| formula | space group | system | method | remark | result | experimental value |
|---|---|---|---|---|---|---|
| europous carbonate (EuCO3) | Pmmn | - | r2SCAN+rVV10 | - | magnetic moment 1.40 μB/atom | - |
| LuCu2Se2I | R3m | - | HSE06 | - | E_f -1.04 eV per atom | - |
| copper aluminum telluride (CuAlTe2) | Pmc21 | - | r²SCAN | - | magnetic moment 0.00 μB/atom | - |
| RbAuSnPo3 | P4cc | - | r2SCAN+rVV10 | - | density 7.60 g/cm^3; energy relative to competing phases 42 meV atom⁻¹; cohesive energy 2.92 eV per atom | - |
| ordered Ge0.5Si0.5C | R3m | - | PBEsol | - | Hill-averaged shear modulus G_H 148.4 GPa; Hill-averaged Young's modulus 350.2 GPa; elastic constant C11 426.9 GPa; elastic constant C12 76.08 GPa; elastic constant C13 42.40 GPa | - |
| NiSi2 in the type-B orientation on silicon with a substrate doping of 3 × 10²⁰ cm⁻³ | - | - | PBEsol interface lineup with HSE06 bulk band edges including spin-orbit coupling | - | electron barrier height 0.754 eV | - |
| PdIF | Pc | - | rev-vdW-DF2 | - | E_f -0.71 eV per atom | - |
| TiAl4(001) slab | Immm | 14.0 Å thick layer | LDA | doubtful: it includes the strain energy of another functional's geometry | E_surf 1.54 J m⁻² | - |
| Ba2NI | R-3m | - | HSE06 | - | calculated E_g^dir 1.92 eV | - |
| WMoCSi | Pmm2 | - | PBEsol | - | lowest Γ-point phonon frequency excluding acoustic modes (imaginary reported as negative) 121.2 cm-1 | - |
| ZrZn2Al | P4/mmm | - | r²SCAN | - | magnetic moment 0.00 μB/atom | - |
| NaAcSb2Se | P21/m | - | r2SCAN+rVV10 | - | fraction of incident solar radiation absorbed by a flat surface 48 %; plasmonic quality factor −ε_1/ε_2 at 1064 nm 0.00; R at 1064 nm 55 %; visible light transmission (VLT) at 10 nm film thickness 49 %; reflectivity difference ΔR between polarisations at λ = 1064 nm 42 points | - |
| HfNiSiH | P-6m2 | - | PBEsol | - | calculated E_g 0.00 eV | - |
| Be2NiFeO4 | P-3m1 | - | r2SCAN+U | - | density 4.57 g/cm^3; energy relative to competing phases 224 meV atom⁻¹; N(E_F) 0.12 per eV per atom | - |
| LaAu | Fm-3m | - | PBE | - | density 9.13 g/cm^3; energy relative to competing phases 127 meV atom⁻¹; cohesive energy 4.34 eV per atom; N(E_F) 1.62 per eV per atom | - |
| HgPt2I6 | C2/m | - | r2SCAN+rVV10 | - | E_f -0.17 eV per atom | - |
| Ag6V2O7 | R-3 | - | HSE06 | - | calculated E_g 1.49 eV | - |
| Si supercell with 2 C inserted, 4 Si deleted and a net charge of −2 (structure no. 059291) | - | - | PBEsol | - | relative energy (starting structure = 0) -2.12 eV | - |
| lithium niobate-type magnesium metatitanate | - | temperature: 300 | r²SCAN | - | maximum directional lattice thermal conductivity at room temperature from the Boltzmann transport equation with r2SCAN 12.66 W/mK; minimum principal component of κ_ph(300 K) from the BTE at the r²SCAN level 12.27 W/mK; κ_ph anisotropy ratio (max/min, 300 K, r2SCAN-BTE) 1.03; average lattice thermal conductivity κ_L at room temperature without isotope scattering (Boltzmann transport equation, r2SCAN) 12.69 W/mK; average phonon broadening relative to mode frequency at room temperature from the BTE with the r2SCAN functional 1.3 %; fractional contribution of intermode tunnelling to κ_ph at room temperature from the phonon Boltzmann equation in r2SCAN 4 % | - |
| GaAl2N3 | Immm | - | HSE06 | - | calculated E_g 4.08 eV | GaAl2N3 (alloy, P63mc): band gap = 4.87 eV (film, optical transmittance and reflectance) |
| B1 silver(I) bromide | - | - | HSE06+D3 | - | magnetic moment 0.00 μB/atom | - |
| cubic barium difluoride | Fm-3m | under an applied pressure of 12 GPa | PBEsol | - | lattice constant a 5.856 angstrom; density 5.800 g/cm^3; mean nearest-neighbour (NN) spacing 2.536 angstrom; shortest bond length from Ba to its first coordination sphere 2.536 angstrom; maximum distance from Ba to its first-shell neighbors 2.536 angstrom; relative change in volume ΔV/V_0 -12.87 % | BaF2 (cubic, Fm-3m) at ambient pressure: a = 6.2 Å (300 K), density = 4.83 g/cm³ (298 K) |
| Hf2S3Se | Cm | sheet, 1 layer | rVV10 | - | cleavage energy 0.37 J m⁻² | - |
| ScAl2N3 | I-4m2 | - | r²SCAN | - | lowest Γ-point phonon frequency excluding acoustic modes (imaginary reported as negative) 213.5 cm-1 | - |